The first electron affinity is 119 kJ/mol for Ge and 107 kJ/mol for Sn.